Computed values

According to HSE06, monoclinic beryllium zirconium iodide (BeZrI6) (Cm, No. 8) has a calculated smallest direct band-gap energy E_g,dir of 2.78 eV and a calculated energy gap including spin-orbit interaction of 2.43 eV. At the r²SCAN level, tetragonal europium rhodium germanide (EuRhGe3) (I4mm, No. 107) shows an occupation n_5d per Eu atom of 1.8, an occupied Eu 5d band centre relative to E_F of -3.55 eV, an occupation n_4f per Eu atom of 6.8, an occupied Eu 4f band centre relative to E_F of -0.40 eV, an occupation n_4d per Rh atom of 8.4 and an occupied Rh 4d band centre relative to E_F of -3.00 eV. According to r²SCAN, the (201) surface plane of monoclinic yttrium copper selenide (YCuSe2) (C2/m, No. 12) (top layer CuSe, then Y, from the bulk band edges) has a surface EA of 3.24 eV. At the r²SCAN level, orthorhombic perovskite ZrCaO3 shows a slope of the VB edge energy vs. temperature at room temperature in a fixed cell of 0.41 meV/K, a VBM ZPR (fixed lattice) of 284 meV and a valence band edge shift at room temperature (fixed lattice) of 348 meV. At the r²SCAN level, a neutral barium vacancy (V_Ba) in tetragonal barium gold gallium silicide (BaAu2GaSi) (P4/nmm, No. 129) (30 atoms per supercell) shows an average outward displacement of the defect's nearest neighbors of -0.066 Å and a largest displacement of a host atom of 0.157 Å. According to r2SCAN+rVV10 with HSE06 band edges, monolayer MoSSe (S side down) on TaS2 (remark: this method failed a lab check: a barrier's change between two contacts, against spectra) has a Schottky barrier height for electrons of 1.51 eV and a Schottky barrier height for holes of 0.433 eV. According to r²SCAN, orthorhombic Li5PSe4F2 (Amm2, No. 38) has a cell volume per atom of 18.4 A^3/atom. At the r²SCAN level, zircon-type VTmO4 shows a cell volume per atom of 12.8 A^3/atom. When VTmO4 (I41/amd) is measured, the volume is 12.66 Å³/atom (diffraction). According to r²SCAN, tetragonal Ti-Ta-Ni-Cu compound TiTaNiCu2 (P4/nmm, No. 129) (remark: doubtful) has an electronic density of states near the Fermi level (within about 0.2 eV) of 0.434 states/eV per atom. At the PET-OMAD-S+D3(BJ) (machine-learned potential) level, rhombohedral B4PAsSb2 (R3m, No. 160) (uniaxial strain ∥ [11-20]: +1%) (remark: without LO-TO splitting) shows a highest phonon wavenumber at q = 0 (without LO–TO splitting) of 773 cm⁻¹. According to r2SCAN+rVV10, C15H6F4INO (P21) has a cell volume per atom of 11.4 A^3/atom. At the r2SCAN+SOC level, NiRhPt (Cm) shows a MCA constant of 3.17 MJ/m³, a magnetic anisotropy energy (MAE) of 0.40 meV per magnetic atom, a magnetocrystalline anisotropy field μ₀H_A of 14 T, a magnetic hardness parameter κ of 3.41, a theoretical maximum energy product of 68 kJ/m³ and a spin part of the magnetisation of 0.58 T.